{"formula": "La4Si4O13", "sg": "P-1", "xc": "r²SCAN", "formation energy per atom [eV atom⁻¹]": -3.40}
{"formula": "Rb3Ag2NiF9", "sg": "P-3m1", "xc": "r2SCAN+U", "formation energy per atom [eV atom⁻¹]": -2.26}
{"formula": "C8H6ClN2S2", "sg": "P21", "xc": "r2SCAN+rVV10", "formation energy per atom [eV atom⁻¹]": 0.03}
{"formula": "SnZn4Se5", "sg": "I-4m2", "xc": "PET-MAD-S 1.6 (machine-learned potential)", "formation energy per atom [eV atom⁻¹]": -0.68}
{"formula": "gamma-Si3N4", "measured": "formation enthalpy -776 kJ/mol, or -1.149 eV/atom (powder, oxide melt drop solution calorimetry)", "xc": "SCAN", "formation energy per atom [eV atom⁻¹]": -1.14}
{"formula": "GeSi4H2I", "sg": "C2/m", "xc": "r2SCAN+rVV10", "formation energy per atom [eV atom⁻¹]": -0.03}
{"formula": "NiFeGaO4", "sg": "P4122", "xc": "r2SCAN+U", "formation energy per atom [eV atom⁻¹]": -1.76}
{"formula": "K2PuBr5", "sg": "Pnma", "xc": "r2SCAN+U", "formation energy per atom [eV atom⁻¹]": -2.04}
{"formula": "Ti3N5", "sg": "P4/mmm", "xc": "GGA-PBEsol", "formation energy per atom [eV atom⁻¹]": -1.34}
{"formula": "CaPd2", "sg": "P63/mmc", "xc": "r²SCAN", "formation energy per atom [eV atom⁻¹]": -0.69}
{"formula": "Sc2Ni2Rh4P", "sg": "I4/mmm", "xc": "r²SCAN", "formation energy per atom [eV atom⁻¹]": -0.80}
{"formula": "Nb2Pt3", "sg": "Immm", "xc": "r²SCAN", "formation energy per atom [eV atom⁻¹]": -0.73}
{"formula": "P2-NaCoO2", "sg": "P63/mmc", "xc": "r2SCAN+U", "formation energy per atom [eV atom⁻¹]": -1.52}
{"formula": "Zr3Ti3Sn2Si", "sg": "P-62m", "xc": "HSE06", "formation energy per atom [eV atom⁻¹]": -0.71}
{"formula": "Mg2CuScS4", "sg": "I-42m", "xc": "HSE06", "formation energy per atom [eV atom⁻¹]": -1.43}
{"formula": "Y3Co3Ga8", "sg": "Immm", "xc": "r²SCAN", "formation energy per atom [eV atom⁻¹]": -0.51}